Within r2SCAN, CaNi3PdB [P6/mmm] is found to have an absorption cross section per unit volume of a small sphere in water from 400 to 700 nm of 19 μm²/μm³ and an absorption cross section per unit volume of a small sphere in water from 700 to 1350 nm of 6.0 μm²/μm³.
Ra2PdO3 [Immm] was studied in HSE06, where its calculated energy gap equals 1.44 eV.
Within r2SCAN, AgF [P63/mmc] is found to have a B/G of 6.14, a speed of sound (longitudinal) of 3.44 km s⁻¹, a speed of sound (transverse waves) of 1.26 km s⁻¹, an average sound speed v_avg of 1.43 km s⁻¹, a θD of 176 K and a minimum lattice thermal conductivity of 0.57 W/m·K.
CrFeSb [F-43m] was studied in r2SCAN, where its unscreened Drude plasma energy equals 3.87 eV, its energy of the lowest plasmon mode equals 15.19 eV, its fraction of incident sunlight absorbed by an opaque specimen equals 54 %, its luminous transmittance T_lum for a 10 nm thin film equals 30 % and its ⟨ε2^inter⟩ (800–2500 nm) equals 15.
Na2CuZrO4 [C2/m] was studied in r2SCAN+U, where its bulk modulus K equals 103 GPa.
Within HSE06, ZnAu2I4 [I-42m] is found to have a calculated energy gap of 2.07 eV.
The (103) face of La3Ta2N5Se2 [I4/mmm] (terminated by a half-occupied layer of La, with Se beneath, from the bulk band edges) was studied in HSE06, where its VBM depth below vacuum equals 5.05 eV.
Within r2SCAN, Cu2MgGeSe4 [I-42m] is found to have a mean linear CTE at room temperature of 9.1 ×10⁻⁶ K⁻¹, a mean CLTE, 300 K to 1000 K of 9.8 ×10⁻⁶ K⁻¹, a fully quasi-harmonic thermal expansion coefficient at room temperature of 9.6 ×10⁻⁶ K⁻¹, a mean Gruneisen coefficient γ(300 K) of 0.99, a (∂P/∂T)_V at room temperature of 1.7 MPa/K and a volumetric expansion from zero-point vibrations relative to the static lattice of 0.48 % of volume.
Within r2SCAN, Li3Al2RhO6 [C2/m] is found to have a VB1–VB2 splitting of 0.04 eV.
Eu2ZnP2 [Cmc21] was studied in r2SCAN, where its L* (CIELAB colour) equals 63, its a* value equals -1, its CIELAB b* equals -5 and its C*ab equals 5.
F on Te's site in InGeTe3 [P-31m] was studied in HSE06, where its (+1/-1) level relative to the valence band maximum equals 0.77 eV and its (+1/-1) level's depth below the conduction band minimum equals 0.29 eV.
Within r2SCAN, ScNiPb [P-62m] is found to have a 3d-projected local density of states at the Fermi level per eV per scandium atom of 0.30, a 3d-projected local density of states at the Fermi level per eV per nickel atom of 0.26, a 6s-projected local density of states at the Fermi level per eV per lead atom of 0.026 and a 6p-projected local density of states at the Fermi level per eV per lead atom of 0.15.
Within r2SCAN, Y4ZnIn [P4/mmm] is found to have a magnetization M of 0.00 μB per atom.
Sr3Cu2O5 [Immm] was studied in r2SCAN, where its minimum Cu–O interatomic distance equals 1.95 angstrom and its minimum Sr–O interatomic distance equals 2.52 angstrom.
D022 VPt3 [I4/mmm] (at T = 600 K) was studied in r2SCAN (remark: metallic, and in good metals electrons carry most of the heat; the lattice part leaves out scattering by electrons, so may be too high), where its κ_lat equals 2.9 W/m·K, its isotope-pure lattice thermal conductivity (LTC) equals 2.9 W/m·K, its lattice thermal conductivity at a grain size of 100 nm equals 2.5 W/m·K, its phononic thermal diffusivity equals 1.1 mm²/s, its ρc_v equals 2.78 MJ/(m³ K) and its anharmonic phonon linewidth as a percentage of phonon frequency (weighted by heat capacity) equals 2.7.
Experiment gives PbCl2 (Pnma) a volume of 25.91 Å³/atom (diffraction). Within PBE+D3, cotunnite (PbCl2) [Pnma] is found to have a cell volume per atom of 26.2 A^3/atom.
Pd2Ga2Ge [P-3m1] was studied in PBEsol, where its bulk modulus K equals 126 GPa.
ordered Ba0.5Ca0.5SrZnBi2 [Cm] (biaxial ε∥ = +1.5%, (001) plane) was studied in r2SCAN, where its length of lattice vector a equals 18.03 angstrom, its cell parameter along the b axis equals 4.847 angstrom, its c-axis length equals 7.910 angstrom, its theoretical density equals 6.348 g cm⁻³, its average nearest-neighbour interatomic distance equals 3.059 angstrom and its minimum first-shell distance around Ca equals 3.184 angstrom.
Within r2SCAN, Ca2Ir4Ge3Si [P-4m2] is found to have a width of the hyperbolic region of 0.00 eV and a ⟨ε2^inter⟩ (800–2500 nm) of 37.
Tm on K's site in KGeO(PO4) [Pna21] (site 4a at 0.12 0.78 0.25) was studied in r2SCAN with HSE06 band edges (remark: further charges may be stable), where its emission FWHM at room temperature for hole capture in charge state 0 equals 0.80 eV.
Ti and V on each other's sites in Ti7VN8 [Fm-3m] (charge: 0) was studied in r2SCAN, where its defect formation energy E_form of a closely spaced antisite pair equals 0.05 eV.
Within r2SCAN, K2NaAlH6 [Fm-3m] is found to have an E above hull of 0.0 meV per atom, a cohesive energy Ec of 2.38 eV atom⁻¹ and a theoretical density of 1.71 g cm⁻³.
Within r2SCAN+rVV10, the (103) face of ThCr2Si2-type SrPd2Sb2 is found to have an E_vac − EF of 3.93 eV.
MnSb3(PO4)6 [P1] was studied in r2SCAN+U, where its stiffness coefficient c45 equals -4.8 GPa, its stiffness coefficient c46 equals -1.7 GPa and its stiffness coefficient c56 equals -7.9 GPa.